{"formula": "TiFePd6", "sg": "P4/mmm, tetragonal", "xc": "r2SCAN", "magnetic moment [μB per atom]": 0.6}
{"formula": "NaGaO2", "sg": "R-3m, rhombohedral", "case": "+1% (0001) biaxial strain", "xc": "r2SCAN", "volume [Å³ per atom]": 10, "measured": "unstrained NaGaO2 (Pna21): volume = 13.12 Å³/atom (diffraction)"}
{"formula": "beta-ZrI2", "xc": "r2SCAN+rVV10", "volume [Å³ per atom]": 32, "measured": "volume = 31.73 Å³/atom (diffraction)"}
{"formula": "body-centered cubic Mo(100)/tetragonal SrTiN2(001) junction", "xc": "r2SCAN+rVV10", "remark": "this method failed a lab check: work of separation", "work of separation [J/m²]": 1.57}
{"formula": "CuGaTeSe", "sg": "Cc, monoclinic", "case": "substitutional F impurity at the Se site (FSe)", "xc": "HSE06", "transition level above valence band (+1/-1) [eV]": 0.65, "transition level below conduction band (+1/-1) [eV]": 0.71}
{"formula": "B0.933Cr0.067As", "sg": "F-43m, cubic", "case": "randomly substituted solid solution", "xc": "r2SCAN", "mixing energy [meV/atom]": 71.3, "interaction parameter [eV per shared site]": 2.290, "net spin moment [μB/atom]": 0.10, "density [g/cm³]": 5.17, "volume above Vegard's law [%]": 0.2}
{"formula": "NaMoH2F8", "sg": "Cccm", "xc": "r2SCAN+U shifted to the HSE06 gap", "theoretical onset above band gap [eV]": 3.01, "onset of direct absorption at 10 per μm [eV]": 5.58, "direct absorption at 589 nm [per μm]": 0.00, "efficiency of an ideal solar cell 0.5 μm thick by direct absorption [%]": 0.4}
{"formula": "ScGa2MoO6", "sg": "C2/c", "xc": "r2SCAN+U", "field gradient Vzz (Sc) [×10²¹ V/m²]": 2.02, "field gradient's asymmetry (Sc)": 0.87, "quadrupole coupling size (Sc) [MHz]": 10.7, "highest NQR line (Sc) [MHz]": 2.11, "field gradient Vzz (Ga) [×10²¹ V/m²]": -3.48, "field gradient's asymmetry (Ga)": 0.66}
{"formula": "Ir(001) on Al2O3(11−20) (corundum structure)", "xc": "r2SCAN+rVV10", "remark": "this method failed a lab check: a work of adhesion's change between two substrates", "work of separation [J/m²]": 1.96, "work of adhesion (at most twice the metal's surface energy) [J/m²]": 1.96, "contact angle [degrees]": 117}
{"formula": "Ti4RuRh3", "sg": "P4/mmm, tetragonal", "xc": "r2SCAN", "resistivity times mean free path along worst axis [×10⁻¹⁶ Ω m²]": 13.1}
{"formula": "Tl3BeF5", "sg": "I4/mcm", "xc": "r2SCAN with spin–orbit coupling", "valence spin splitting [meV]": 0.00, "valence spin splitting coefficient α [eV Å]": 0.00, "conduction spin splitting [meV]": 0.00, "conduction spin splitting coefficient α [eV Å]": 0.00}
{"formula": "Y3P2Se", "sg": "Immm, orthorhombic", "xc": "r2SCAN", "plasma frequency [eV]": 4.24, "rms Fermi velocity [×10⁵ m/s]": 7.93, "resistivity times mean free path [×10⁻¹⁶ Ω m²]": 22.2, "lowest plasma frequency [eV]": 4.04, "highest plasma frequency [eV]": 4.46, "resistivity times mean free path along best axis [×10⁻¹⁶ Ω m²]": 20.8}
{"formula": "Mg4Zn2In5", "sg": "P2/m, monoclinic", "xc": "r2SCAN", "states at the Fermi level [per eV per atom]": 0.35}
{"formula": "MgFeO(BO3)", "sg": "Pnma, orthorhombic", "xc": "r2SCAN+U", "magnetic moment [μB per atom]": 0.0}
{"formula": "Ba2As", "sg": "Pnma, orthorhombic", "case": "neutral vacant Ba site (VBa) (10-fold site), supercell of 24 atoms, under arsenic-rich conditions", "xc": "r2SCAN+SOC", "remark": "doubtful: it includes the strain energy of another functional's geometry", "formation energy [eV]": -1.5}
{"formula": "GaAlTe2", "sg": "Pnma", "xc": "r2SCAN+rVV10", "bulk over shear modulus": 1.50, "longitudinal sound speed [km/s]": 3.30, "transverse sound speed [km/s]": 1.96, "mean sound speed [km/s]": 2.17, "Debye temperature [K]": 209, "minimum lattice thermal conductivity [W/(m K)]": 0.42}
{"formula": "CaGdON", "sg": "P4/mmm, tetragonal", "xc": "HSE06", "theoretical least direct gap [eV]": 0.81}
{"formula": "β-(Al0.75In0.25)2O3/β-(Al0.125Ga0.875)2O3 grown on β-(Al0.75In0.25)2O3(−201)", "xc": "a dielectric-dependent hybrid with spin–orbit coupling", "remark": "this method failed a lab check: barrier for holes", "hole barrier from the first layer into the second [eV]": -0.061}
{"formula": "Mo2GaC", "sg": "R3m, rhombohedral", "xc": "PBEsol", "formation energy [eV per atom]": -0.2}
{"formula": "non-crystalline aluminum hafnium zirconium oxide (Hf/(Al+Hf+Zr) = 0.3, Zr/(Al+Hf+Zr) = 0.09)", "xc": "r2SCAN+rVV10", "remark": "a learned potential made the glass", "density [g/cm³]": 5.640, "Young's modulus [GPa]": 144.753, "mean coordination of the cations": 5.332, "mean bond length [Å]": 1.951, "formation energy [eV/atom]": -3.419}
{"formula": "CaLa14Sc", "sg": "P4/mmm, tetragonal", "xc": "r2SCAN", "states at the Fermi level per eV per atom of its element (Ca 3d)": 0.36, "states at the Fermi level per eV per atom of its element (La 5d)": 0.96, "states at the Fermi level per eV per atom of its element (La 4f)": 0.11, "states at the Fermi level per eV per atom of its element (Sc 3d)": 1.35}
{"formula": "ZnBeSi2N4", "sg": "I-4, tetragonal", "case": "vacant Zn site (VZn)", "xc": "r2SCAN with HSE06 band edges", "zero phonon line (electron capture at charge -1) [eV]": 2.58, "relaxation energy (electron capture at charge -1) [eV]": 0.78, "mean phonon energy (electron capture at charge -1) [meV]": 91, "lower bound on the Huang Rhys factor (electron capture at charge -1)": 8.6, "classical barrier to nonradiative capture (electron capture at charge -1) [eV]": 1.05, "emission peak if radiative (electron capture at charge -1) [eV]": 1.81}
{"formula": "CsTl2In3F12", "sg": "R-3m, rhombohedral", "xc": "r2SCAN", "theoretical band gap [eV]": 4.6}
{"formula": "ZrTi2AgIn2", "sg": "I4/mmm, tetragonal", "xc": "r2SCAN", "formation energy [eV per atom]": -0.2}